Simulation summary

Calculations on CuO (space group I4/m) with HSE yield a calculated band gap of 2.76 eV. Calculations on cubic perovskite KNiF₃ with r²SCAN0 yield a calculated band gap of 8.30 eV. In experiments on KNiF3 (Pm-3m), the band gap is 6.2 eV (cubic perovskite, approximate value). Calculations on Zr₄MoPt intermetallic (space group #216) with r²SCAN yield a calculated band gap of 0.00 eV. With GGA-PBEsol, we obtain for SrNbNO₂ (space group #108) a calculated band gap of 1.14 eV. Measurements on SrNbNO2 (alloy, I4/mcm) find a band gap of 1.9 eV (optical absorption edge).